{"compound": "Mn2Co3Al", "space_group": "Cmmm", "system": "[001] axis strained uniaxially by -1%", "method": "PBEsol+DMFT", "max. long-lived d moment (PM state) [μB]": 3.141, "largest unscreened (instantaneous) d-shell local moment [μB]": 3.389}
{"compound": "δ-TaNO", "method": "optB88-vdW", "mean atomic volume [Å³/atom]": 13.3, "expt.": "TaNO (P21/c): volume = 10.66 Å³/atom (diffraction)"}